Simulation summary

DFT (r2SCAN) gives Ba$_{13}$Ca$_2$ (space group P$\bar{1}$) a B$_0$ of 9 GPa.

r²SCAN+rVV10 predicts that Li$_2$Pd$_2$Si (space group Fddd) has a G of 34 GPa and a modulus of elasticity in tension of 93 GPa.

DFT (r2SCAN) gives Ba4PbSeI2 (space group P2/m) (-4.5% biaxial strain in the (001) plane, other dimensions held) a reflectance R at λ = 589 nm of 22.81 %, a refractive index at 589 nm of 2.400, an extinction coefficient k at 589 nm of 0.937, a refractive index at 193 nm of 1.914 and an extinction coefficient k at 193 nm of 1.357.

r²SCAN+rVV10 gives CPO$_2$NF$_2$ (space group I$\bar{4}$) a V/N of 13.8 Å^3/atom. As measured, it has a volume of 14.95 Å³/atom (135 K, diffraction).

DFT (r2SCAN) predicts that the (010) surface of V$_6$Si$_5$ (space group Ibam) (terminated by half a layer of Si, with VSi beneath) has a shift of the outer Si atoms toward the vacuum, relative to the slab midplane of -0.34 Å.

hybrid DFT (HSE06) gives SnSi4 (space group I-4m2) a computed E$_g$ of 0.73 eV.

DFT (PBEsol) predicts that Ti$_3$MnFe$_2$N (space group Fd$\bar{3}$m) has a G of 133 GPa and a modulus of elasticity in tension of 333 GPa.

DFT (r2SCAN) predicts that PrRuGe (space group P4/nmm) has a V/N of 21.5 Å^3/atom.

r²SCAN+rVV10 with HSE06 band edges gives tetragonal CuInSe$_2$ (110) on a cubic BaSnO$_3$ (110) substrate a valence-band edge of CuInSe$_2$ above that of BaSnO$_3$ of 2.50 eV and a conduction-band edge of CuInSe$_2$ above that of BaSnO$_3$ of 0.653 eV.

GFN1-xTB (tight binding) gives Si3Ge5 (space group Pmm2) a wavenumber of the lowest-lying optical phonon at the Brillouin zone centre (negative if imaginary) of 64.27 cm⁻¹.

MACE-MPA-0 (machine-learned potential) predicts that Ta$_2$NbSiC$_4$ (space group P3m1) has a V/N of 13.3 Å^3/atom.

r²SCAN + spin-orbit coupling gives VCoPdPt (space group I$\bar{4}$m2) a Pt orbital magnetic moment (spin quantization axis along c) of 0.031 μ_B.

PET-OMAD-S (machine-learned potential) gives MgZn4S5 (space group R3m) (on the lattice of MgCd4S5) a wavenumber of the lowest-lying optical phonon at the Brillouin zone centre (negative if imaginary) of 45.35 cm⁻¹.

DFT (r2SCAN) predicts that Ti$_4$InC (space group Cmcm) has a ρλ product along the least favorable axis of 35.1 ×10⁻¹⁶ Ω m².

HSE03 predicts that a neutral vacancy on the Zn sublattice (VZn) (site 3 of 3) in Rh$_3$Zn$_2$Al (space group Cmmm) (supercell of 36 atoms) has a density of states within about 0.4 eV of the Fermi energy of 0.339 states/eV per atom.

PET-MAD-S 1.6 (machine-learned potential) predicts that Hf$_3$TiC$_4$ (space group P4/mmm) has a wavenumber of the lowest-lying optical phonon at the Brillouin zone centre (negative if imaginary) of 101.9 cm⁻¹.

r²SCAN+U predicts that monoclinic Co2 H3 Mo2 Na1 O10 (space group C2/m, no. 12) has an elastic stiffness C46 of 2.4 GPa.

DFT (PBEsol) predicts that Ru$_8$Si (space group I4/mmm) (uniaxial [110] strain of -1.2%) has a V/N of 13.3 Å^3/atom.

DFT (r2SCAN) gives Ta$_5$Mo$_4$Mn (space group P4/mmm) (remark: metallic, and in good metals electrons carry most of the heat) a Wiedemann–Franz electronic thermal conductivity at room temperature of 130 W/(m·K), a bulk/shear modulus ratio of 2.71, a v$_l$ of 5.12 km/s, a transverse sound velocity of 2.55 km/s, a mean acoustic wave velocity of 2.86 km/s, a characteristic Debye temperature Θ of 336 K and a κ$_L$,min of 0.89 W/(m·K).

r²SCAN + spin-orbit coupling gives holes in antifluorite dimagnesium carbide (remark: The undoped crystal's own electrons and holes change the coefficient by 10 μV/K or more up to 10¹⁸ per cm³ at 900 K, and the second set's often at heavier doping and lower temperature too. Those values hang on the gap, and on giving electrons and holes the same relaxation time. r2SCAN usually makes a gap too narrow. HSE06 gives these bands a gap of 1.39 eV) a S at carrier concentration 1e+18 cm⁻³ and T = 900 K of 572 μV/K, a S at carrier concentration 1e+19 cm⁻³ and T = 900 K of 616 μV/K, a S at carrier concentration 1e+20 cm⁻³ and T = 900 K of 421 μV/K and a S at carrier concentration 1e+21 cm⁻³ and T = 900 K of 228 μV/K.

r²SCAN+rVV10 gives C6H16In2N2Se5 (space group C2/c) an E above hull of 19 meV per atom, a cohesive energy per atom of 3.91 eV atom⁻¹ and a crystallographic density D$_x$ of 3.09 g cm⁻³.

WC predicts that CsBeAs (space group P6$_3$/mmc) has a wavenumber of the lowest-lying optical phonon at the Brillouin zone centre (negative if imaginary) of 41.51 cm⁻¹.

r²SCAN+rVV10 gives hexagonal V$_2$AlC (0001) on a cubic PbS (100) substrate a shortest film–substrate distance of 2.28 Å and an interfacial dipole energy of 0.59 eV.

r²SCAN + spin-orbit coupling predicts that CdSbS$_2$Br (space group C2/m) has a Seebeck coefficient α (undoped, direction of maximum σ, T = 900 K) of -742 μV/K, a thermoelectric power of the undoped crystal along its second-best conducting axis at 900 K of 507 μV/K and a thermopower S at 900 K (undoped, direction of third-highest electrical conductivity) of -365 μV/K.